Computed values

TiO2 (Pmn21), using the HfO2 cell parameters by HSE06+BSE → binding energy of the lowest direct exciton 0.387 eV, energy of the lowest bright exciton 3.168 eV, refractive index at 589 nm with excitons 2.907 [measured: TiO2 (P42/mnm): exciton binding = 0.004 eV (by wavelength-modulated optical absorption, on a single crystal); unstrained TiO2 (phase not stated): refractive index = 2.9 (at 488 nm, 298 K)]
Na2PbMnP2O8 (P-3m1) by HSE06+BSE → binding energy of the lowest direct exciton 0.892 eV, energy of the lowest bright exciton 4.245 eV, refractive index at 589 nm with excitons 1.803
Ba2LaNbO6 (C2/m), +1.5% shear, axes [010] and [100] by HSE06+BSE (remark: doubtful) → binding energy of the lowest direct exciton 0.637 eV, energy of the lowest bright exciton 4.317 eV, refractive index at 589 nm with excitons 2.232
C7H3ClN2O2 (P-1), under 3 GPa pressure by G0W0+BSE → binding energy of the lowest direct exciton 2.616 eV, energy of the lowest bright exciton 4.266 eV, refractive index at 589 nm with excitons 1.853
cubic K3ScF6 (Fm-3m) by HSE06+BSE → binding energy of the lowest direct exciton 2.586 eV, energy of the lowest bright exciton 5.984 eV, onset of strong absorption (10 per μm) 6.453 eV, reflectance at 589 nm 3.722 %, refractive index at 589 nm 1.478
Al4ZrTiO10 (Amm2) by HSE06+BSE → binding energy of the lowest direct exciton 1.291 eV, energy of the lowest bright exciton 4.180 eV, refractive index at 589 nm with excitons 2.007
delafossite ScCuO2 (R-3m) by HSE06+BSE → binding energy of the lowest direct exciton 0.317 eV, energy of the lowest bright exciton 3.342 eV, refractive index at 589 nm with excitons 2.472 [measured: exciton binding = 0.38 eV (the top of a reported range from 0.3 eV)]
scheelite SrWO4 (I41/a) by HSE06+BSE → binding energy of the lowest direct exciton 1.859 eV, energy of the lowest bright exciton 4.588 eV, refractive index at 589 nm with excitons 1.938 [measured: refractive index = 1.8719 (at 589 nm, along c)]
Cs2KCuF6 (Fm-3m), -2.4% biaxial strain in the (111) plane, other dimensions held by G0W0+BSE → binding energy of the lowest direct exciton 4.897 eV, energy of the lowest bright exciton 4.821 eV
AlNbO4 (Pnc2) by G0W0+BSE → binding energy of the lowest direct exciton 1.069 eV, energy of the lowest bright exciton 4.594 eV, refractive index at 589 nm with excitons 2.140
RbZnInCl6 (P312), using the CsZnInCl6 cell parameters by G0W0+BSE → binding energy of the lowest direct exciton 1.342 eV, energy of the lowest bright exciton 5.426 eV, refractive index at 589 nm with excitons 1.721
β-KrF2 (P42/mnm) by HSE06+BSE → binding energy of the lowest direct exciton 4.977 eV, energy of the lowest bright exciton 4.656 eV
Y2VAsO8 (I-4) by HSE06+BSE → binding energy of the lowest direct exciton 1.673 eV, reflectance at 589 nm 11.93 %, refractive index at 589 nm 2.055
KGeO2H (Cmcm) by G0W0+BSE → binding energy of the lowest direct exciton 3.353 eV, energy of the lowest bright exciton 4.138 eV, refractive index at 589 nm with excitons 1.538
anatase HfO2 (I41/amd) by HSE06+BSE → binding energy of the lowest direct exciton 0.576 eV, energy of the lowest bright exciton 5.748 eV, refractive index at 589 nm with excitons 2.074 [measured: HfO2 (phase not stated): refractive index = 1.95 (infrared)]
Li2SiF6 (P-31m) by HSE06+BSE → binding energy of the lowest direct exciton 2.372 eV, energy of the lowest bright exciton 9.337 eV, refractive index at 589 nm with excitons 1.452